Computed values

Within a learned potential, which relaxed it where DFT didn't, Pd2BaPH (P4mm) is found to have a MLIP equilibrium volume V0 of 18.39 A^3/atom, a formation energy E_f from a purely MLIP-based relaxation of -0.536 eV atom⁻¹ and a ML-predicted energy above hull at the ML-relaxed geometry of 209 meV/atom. D022 NbAl3 (I4/mmm) (+1.5% shear strain between [110] and [001]) was studied in PET-OMat-S (machine-learned potential), where its wavenumber of the lowest-lying optical phonon at the Brillouin zone centre (negative if imaginary) equals 175.1 cm⁻¹. Within r2SCAN+rVV10, InCa2S3 (I4/mmm) is found to have an intermediate-to-maximum principal plasma frequency ratio of 1. Within PBEsol, AgScS2 (P3m1) is found to have a directional harmonic mean hole mass ⟨1/mh*⟩⁻¹ of 0.436 m_0, a GH of 21.64 GPa, an E_VRH of 59.57 GPa, a single-crystal elastic constant C11 of 115.0 GPa and a single-crystal elastic constant C12 of 53.78 GPa. Within r2SCAN+rVV10, Hf4CNCl4 (P2/m) is found to have a ΔHf of -1.8 eV atom⁻¹. Al2Mg3N4 (C2/c) (uniaxial strain ∥ [100]: +1.2%) was studied in PBEsol (remark: doubtful), where its directional harmonic mean hole mass ⟨1/mh*⟩⁻¹ equals 0.755 m_0. orthorhombic strontium zirconate (Pnma) was studied in r2SCAN+rVV10, where its volume equals 14 A^3/atom. Experimentally, SrZrO3 (Pnma) has a volume of 13.79 Å³/atom (diffraction). Within PBEsol, Zn2MgTe3 (I-4m2) is found to have a volume of 30 A^3/atom. Within PBEsol with the coupling to phonons, C15 Al2Ca (Fd-3m) is found to have an electronic specific heat coefficient γ of 4.21 mJ/(mol K²). Within r2SCAN, CsLiS (P213) is found to have a mass per unit volume of 3.52 g/cm³, an energy relative to competing phases of 35 meV/atom and a cohesive energy Ec of 3.08 eV atom⁻¹. Within r2SCAN, AlNi4Mn (Cmcm) is found to have a volume of 11 A^3/atom. Within r2SCAN+rVV10, OsK2I6 (P2_1/c) is found to have a maximum local magnetic moment of 1.31 μB, a magnetisation μ0M of 0.00 T and a FM stabilisation energy against the most favourable competing order of -7.9 meV per magnetic atom. Th4Si3Cl2 (P-3m1) was studied in r2SCAN+rVV10, where its volume equals 28 A^3/atom. SnZn2O3 (I4/mmm) was studied in PBEsol, where its ΔHf equals -1.0 eV atom⁻¹. FeH2B2O5 (Cm) was studied in r2SCAN+U, where its mass per unit volume equals 3.23 g/cm³ and its energy relative to competing phases equals 0 meV/atom. Ta3Si (Pm-3n) (in the unit cell of V3Si) was studied in PBEsol (remark: without LO-TO splitting), where its maximum zone-center phonon frequency (no LO-TO splitting) equals 436 cm⁻¹. Within r2SCAN, Cu2O2Cl (P2_1/m) is found to have a mass per unit volume of 4.12 g/cm³, an energy relative to competing phases of 93 meV/atom and a cohesive energy Ec of 3.58 eV atom⁻¹. ScYN2 (P4/mmm) was studied in PBEsol, where its GH equals 140.9 GPa, its E_VRH equals 337.6 GPa, its largest normal-mode wavenumber at the simulation cell's Brillouin-zone center equals 524.9 cm⁻¹, its polycrystalline Poisson's ratio ν (Hill average) equals 0.198, its polycrystalline P-wave velocity equals 8.455 km/s and its transverse wave speed cT in a polycrystalline solid equals 5.189 km/s. Within GW (G0W0@PBE), rock-salt barium sulfide (at 3 GPa) is found to have a calculated direct gap Eg,dir of 3.341 eV. In the lab, BaS (NaCl type, Fm-3m) at ambient pressure shows a smallest direct gap of 3.94 eV (single crystal, 2 K, direct gap at X point). CoLiNa2F6 (P-31m) was studied in r2SCAN+U, where its calculated band-gap energy equals 2.6 eV. Within r2SCAN+rVV10, CrCs2OF3 (P2_1/m) is found to have a mass per unit volume of 5.01 g/cm³, an energy relative to competing phases of 127 meV/atom and a cohesive energy Ec of 4.35 eV atom⁻¹. Ni10Na3O20 (Pmma) was studied in r2SCAN+rVV10 (remark: the magnetic order is undecided), where its maximum local magnetic moment equals 0.80 μB, its magnetisation μ0M equals 0.00 T and its FM stabilisation energy against the most favourable competing order equals 0.0 meV per magnetic atom. Within LDA, hexagonal cadmium telluride is found to have a volume of 33 A^3/atom. Experimentally, CdTe (F-43m) has a volume of 34.01 Å³/atom (diffraction). Within HSEsol, ordered PbS0.25Se0.5Te0.25 (Pmm2) (under biaxial strain of -3% in the (001) plane) is found to have a calculated direct gap Eg,dir of 0.940 eV.